Calculated properties

AgZnSn intermetallic in C2/m | r2SCAN | bare Drude plasma energy: 7.08 eV | lowest of the three principal unscreened plasma energies: 5.87 eV | energy of the lowest-lying plasmon: 11.31 eV | plasmonic FOM (−Re ε/Im ε) at 633 nm: 0.75 | total solar absorptance of an opaque surface: 24 % | light transmittance τ_v of a 10 nm layer: 15 %
AgCu₈ intermetallic in R3̄, (0001) slab, 18.8 Å thick | BLYP | electron work function: 4.32 eV
fcc Pd (110) on tetragonal LuVO₄ (100) | r2SCAN+rVV10 (remark: this method failed a lab check: work of separation) | separation work: 1.02 J m-2
K3Ac3ZrS8 in R-3m | r2SCAN+rVV10 | per-atom electron population of the occupied S(3p) states: 4.8 | centroid of the occupied S 3p PDOS (E_VBM = 0): -1.13 eV
K3Ag2F7 in Ccce | r2SCAN | CIELAB lightness L*: 74 | CIELAB a*: 5 | b* coordinate in CIELAB colour space: 89 | chroma (C*_ab): 89
Ba₂Ga₅Ge (barium gallium germanide) in Cmcm | r2SCAN | average QTAIM atomic volume of Ba: 26.9 Å3 | average QTAIM atomic volume of Ga: 23.2 Å3 | average QTAIM atomic volume of Ge: 30.1 Å3
SrPtAuAl₂ intermetallic in P4/nmm | r2SCAN | elastic constant C11: 128 GPa | elastic constant C12: 61.5 GPa | elastic constant C13: 88.8 GPa | elastic constant C33: 122 GPa | elastic constant C44: 33.0 GPa | elastic constant C66: 15.9 GPa
Ca₂Ag₃Zn intermetallic in Cm | r2SCAN | minimum silver–zinc bond distance d_min: 2.63 angstrom | minimum calcium–silver bond distance d_min: 3.16 angstrom
6H-perovskite Ba₃CaO₉Sb₂ (001), terminated by a half layer of BaO over O and Sb, from the bulk band edges | HSE06 | surface EA: 1.73 eV
In₆S₂Se₃ in R3̄m | r2SCAN | ρ(300 K) for 8 nm × 8 nm wire (r2SCAN, SOC-corrected where applicable): 127.3 micro-ohm cm | r2SCAN Drude scattering time τ of electrons at 300 K, including any SOC correction: 7.8 fs | phonon-limited resistivity at 77 K from the Ziman formula (r2SCAN, including any spin-orbit correction): 21.28 micro-ohm cm | unscreened plasma frequency (r2SCAN, spin-orbit corrected where applicable): 2.42 eV | phonon-limited temperature coefficient of resistivity α (300 K): 0.347 % per K | maximum-to-minimum directional resistivity ratio from r2SCAN with any spin-orbit coupling correction: 2.15
Ta2FePd9 in P4/mmm | r2SCAN + spin-orbit coupling | Ta orbital moment for magnetization along the b axis: -0.013 Bohr magnetons | Fe orbital moment for magnetization along the b axis: 0.064 Bohr magnetons | tantalum orbital moment m_orb for S ∥ c: -0.003 Bohr magnetons
LuOF (lutetium oxide fluoride) in R3̄m, with the lattice vectors of DyOF | r2SCAN | incompressibility: 109 GPa
C40 vanadium disilicide in P6₄22 | r2SCAN | volume scaling exponent of the magnetic moment: 6.20 | bulk modulus B: 187 GPa; vs observed: bulk modulus 167.2 GPa (single crystal, Hill average of measured single-crystal elastic constants)
CH on BiClTe | r2SCAN+rVV10 with HSE06 band edges (remark: this method failed a lab check: barrier for holes) | valence band lineup (BiClTe measured from CH): -0.554 eV
Ca5NpN5 in C2/m | r2SCAN | E_hull: 11 meV per atom | cohesion energy: 4.79 eV atom⁻¹ | density: 4.77 g/cm^3 | ΔE_f with SOC: -1.281 eV atom⁻¹
2H-gallium monosulfide | HSE06 | formation energy from the elements: -0.76 eV atom⁻¹; vs observed: formation enthalpy -194.1 kJ/mol (298 K)
Aurivillius-phase Bi₂O₉W₂ in Pbcn, Nb on the W site (Nb_{W}) | r2SCAN with HSE06 band edges | unpaired-spin count for q = +2: 1 | unpaired-spin count for q = +1: 0.00 | unpaired-spin count for q = -1: 0.00
ScFe₆In₆ intermetallic in Immm | r2SCAN | theoretical bandgap energy: 0.00 eV
Sr3Pd2Sb4 in C2/m | r2SCAN+rVV10 | palladium electric field gradient (V_zz): 3.52 ×10²¹ V/m² | Pd-site field-gradient asymmetry parameter: 0.27 | magnitude of the Pd quadrupole coupling constant: 56.1 MHz | highest pure quadrupole resonance frequency of palladium: 16.6 MHz
chalcopyrite cadmium tin diphosphide in I4̄2d, In on the Cd site (In_{Cd}), optimal growth conditions for forming the defect | r2SCAN+rVV10 with HSE06 band edges (remark: further charges may be stable) | E_form at the VBM (q = +1): -0.64 eV | E_form at the VBM (q = 0): 0.56 eV
RbPO3 in Pnma | r2SCAN | formation energy from the elements: -2.44 eV atom⁻¹; vs observed: RbPO3 (P21/c): formation enthalpy -1237 kJ/mol (298.15 K, National Bureau of Standards evaluation of decomposition pressures)
CGaNTi₃ in P3̄m1 | r2SCAN | minimum titanium–carbon bond distance d_min: 2.06 angstrom | minimum titanium–nitrogen bond distance d_min: 2.06 angstrom | minimum titanium–gallium bond distance d_min: 2.79 angstrom
YAuO₃ (yttrium gold oxide) in P2₁/m, 600 K | r2SCAN | cubic anharmonic force as a percentage of the harmonic force at classical thermal displacements: 21 | percentage of the inverse lifetime of heat-carrying phonons due to four-phonon collisions: 8 | Wigner coherence term as a percentage of total κ_L: 5
C₃H₆N₁₄O₂ in P1̄ | r2SCAN+rVV10 | minimum hydrogen–nitrogen bond distance d_min: 1.01 angstrom | minimum hydrogen–oxygen bond distance d_min: 1.09 angstrom | first-neighbor distance r(N–N): 1.27 angstrom | minimum carbon–nitrogen bond distance d_min: 1.30 angstrom | minimum oxygen–nitrogen bond distance d_min: 1.30 angstrom